DFT results

Formula	Space group	Case	Theory	Direction-averaged CLTE at room temperature [10⁻⁶/K]	Grüneisen constant γ at room temperature	Heat capacity at room temperature under constant pressure [J/(mol K)]	Absolute entropy at 298.15 K [J/(mol K)]	experiment
B1 sodium iodide (NaI)	-	-	PBEsol	41.02	1.741	52.08	97.18	linear thermal expansion coefficient 44.7 10⁻⁶/K (300 K), Grüneisen parameter 1.59 (298.15 K, thermodynamic), heat capacity 52.1 J/(mol K) (298.15 K, evaluated compilation), standard entropy 98.53 J/(mol K) (298 K)
Ta4AsP3	C2	-	PET-OMAD-S (machine-learned potential)	5.976	1.514	178.16	213.12	-
tetragonal Al2PN	P-4m2	-	LDA	3.530	0.636	75.44	66.44	-
B2 IrAl	-	under an applied pressure of 5 GPa	PBEsol	6.915	2.010	44.94	52.76	-
rock-salt rubidium bromide (RbBr)	-	-	PBEsol	38.67	1.576	52.10	108.20	linear thermal expansion coefficient 37.7 10⁻⁶/K (300 K), Grüneisen parameter 1.43 (NaCl structure, 298 K, thermal expansion data), heat capacity 12.68 cal/(mol K) (298 K), standard entropy 110 J/(mol K) (298 K)
cadmium telluride (CdTe)	-	-	PBEsol	5.087	0.542	48.80	94.82	linear thermal expansion coefficient 4.9 10⁻⁶/K (zincblende, average), Grüneisen parameter -0.85 (zincblende, low-temperature limit, from thermal expansion), heat capacity 50.2 J/(mol K) (298 K, experimental value from handbooks), standard entropy 100 J/(mol K) (single crystal, 298 K)
fcc lead (Pb)	-	-	PET-OMAD-S (machine-learned potential)	31.48	2.679	26.73	64.96	linear thermal expansion coefficient 29.5 10⁻⁶/K (fcc, 283 to 373 K), Grüneisen parameter 2.73 (298 K, from thermal expansion data), heat capacity 26.7 J/(mol K), standard entropy 64.8 J/(mol K) (fcc, 298 K)
AlB2-type tantalum diboride (TaB2)	-	-	PBEsol	6.015	1.885	50.25	47.37	linear thermal expansion coefficient 8.2 10⁻⁶/K (300 to 1300 K), heat capacity 48.12 J/(mol K) (298.15 K), standard entropy 46 J/(mol K) (hexagonal, 298 K)
zinc telluride (ZnTe)	-	-	PBEsol	8.204	0.874	48.38	81.76	linear thermal expansion coefficient 8.2 10⁻⁶/K (300 K), Grüneisen parameter 0.07 (zincblende, low-temperature limit, from thermal expansion), heat capacity 11.9 cal/(mol K), standard entropy 77.8 J/(mol K) (zincblende, 298 K)
tetragonal HfNbC2	P4/mmm	-	PBEsol	5.588	1.796	75.52	73.32	-
Li2MgAg3	P-3m1	-	PBEsol	26.96	1.941	144.42	213.66	-
tetragonal ordered Zr0.5Ti0.5NiSn	P-4m2	-	PET-OMAD-S (machine-learned potential)	9.184	1.554	70.77	91.77	-
rock-salt barium selenide (BaSe)	-	-	LDA	12.68	1.424	49.66	89.60	standard entropy 90.8 J/(mol K) (B1, 298.15 K)
cubic Sr6SnPbO2	Fm-3m	-	PBEsol	15.66	1.511	242.8	399.1	-
cubic magnesium telluride (MgTe)	F-43m	-	LDA	3.601	0.352	46.86	76.68	MgTe (phase not stated): standard entropy 74.5 J/(mol K) (298 K)
tetragonal IrPt	P4/mmm	-	PBEsol	7.143	2.531	50.78	75.90	-
trigonal Y3Cu2Au	P-3m1	-	PET-OMAD-S (machine-learned potential)	13.44	1.643	149.16	271.92	-
rhombohedral nickel monoaluminide (NiAl)	R-3m	-	PBEsol	11.81	1.927	45.90	51.80	NiAl (CsCl type, Pm-3m): standard entropy 12.93 cal/(mol K) (298 K); NiAl (Pm-3m): linear thermal expansion coefficient 14.8 10⁻⁶/K (mean up to 800 C), heat capacity 10.984 cal/(mol K) (298 K)
cubic Sc3TiRu4	Im-3m	-	PET-OMAD-S (machine-learned potential)	9.071	1.682	188.40	241.76	-
NaCl-type barium oxide (BaO)	-	-	PBEsol	15.10	1.903	48.18	71.98	linear thermal expansion coefficient 17.8 10⁻⁶/K (cubic), Grüneisen parameter 1.56, heat capacity 47.3 J/(mol K) (298.15 K), standard entropy 70.2 J/(mol K) (298 K)
cubic boron arsenide (BAs)	-	under an applied pressure of 6 GPa	PBEsol	3.148	0.740	33.42	30.64	BAs (F-43m) at ambient pressure: heat capacity 34.98 J/(mol K) (300 K, handbook value), standard entropy 31.5 J/(mol K) (298 K); BAs (cubic, F-43m) at ambient pressure: Grüneisen parameter 0.82; BAs (zinc blende, F-43m) at ambient pressure: linear thermal expansion coefficient 4.2 10⁻⁶/K (300 to 773 K, powder XRD)
sphalerite (zinc sulfide) (ZnS)	-	under an applied pressure of 7.5 GPa	PET-OMAD-S (machine-learned potential)	2.588	0.413	43.90	56.76	ZnS (sphalerite, F-43m) at ambient pressure: heat capacity 46.02 J/(mol K) (298 K), standard entropy 58.66 J/(mol K) (298.15 K); ZnS (zincblende, F-43m) at ambient pressure: linear thermal expansion coefficient 6.36 10⁻⁶/K (300 K), Grüneisen parameter -0.14 (low-temperature limit, from thermal expansion)
zinc-blende InAs	F-43m	at 1.5 GPa	PBEsol	3.491	0.463	47.46	77.80	InAs (F-43m) at ambient pressure: Grüneisen parameter 0.54 (298 K), heat capacity 47.8 J/(mol K) (single crystal, 298 K), standard entropy 75.7 J/(mol K) (single crystal, 298 K); InAs (zincblende, F-43m) at ambient pressure: linear thermal expansion coefficient 5.3 10⁻⁶/K
B2 RhAl	Pm-3m	-	PET-OMAD-S (machine-learned potential)	9.519	1.919	45.40	50.68	-
body-centered cubic tantalum (Ta)	-	-	PBE	7.109	1.827	25.52	41.97	linear thermal expansion coefficient 6.5 10⁻⁶/K (at STP), Grüneisen parameter 1.75 (from cV/beta extrapolated to 0 K), heat capacity 25.3 J/(mol K) (273 to 373 K, mean over range), standard entropy 9.9 cal/(mol K) (bcc)
silver (Ag)	-	-	PBEsol	16.70	2.450	25.32	41.35	linear thermal expansion coefficient 19.6 10⁻⁶/K (298 to 373 K), Grüneisen parameter 2.4 (fcc, 298 K, from expansion, compressibility and heat capacity), heat capacity 25.3 J/(mol K) (bulk), standard entropy 42.55 J/(mol K) (native silver, 298 K)
TaV2B6	R-3m	-	PBEsol	5.720	1.609	143.46	111.78	-
orthorhombic HfTaB4	Pmmm	-	PET-OMAD-S (machine-learned potential)	7.016	1.758	100.92	92.40	-
Mg3ScB8	P6/mmm	-	PBEsol	7.261	1.275	193.0	133.4	-
Rh	Fm-3m	at 10 GPa	PBEsol	6.343	2.175	24.32	29.14	Rh (Fm-3m) at ambient pressure: Grüneisen parameter 2.32 (298 K, thermal expansion), heat capacity 25.5 J/(mol K) (293 K, listed as c_v), standard entropy 32 J/(mol K) (298 K); Rh (fcc, Fm-3m) at ambient pressure: linear thermal expansion coefficient 8.4 10⁻⁶/K
half-Heusler niobium iron antimonide (NbFeSb)	-	-	PET-OMAD-S (machine-learned potential)	8.892	1.890	70.11	87.33	linear thermal expansion coefficient 9 10⁻⁶/K (polycrystal, 99% dense, 300 to 1073 K, push-rod dilatometer)
hawleyite (cadmium sulfide) (CdS)	-	-	PBEsol	3.637	0.433	46.36	72.80	CdS (P63mc): heat capacity 47.6 J/(mol K) (300 K); CdS (phase not stated): linear thermal expansion coefficient 4.2 10⁻⁶/K (polycrystal, 300 K, pressed); CdS (wurtzite, P63mc): Grüneisen parameter -0.8 (low-temperature limit, from thermal expansion), standard entropy 71 J/(mol K) (298 K)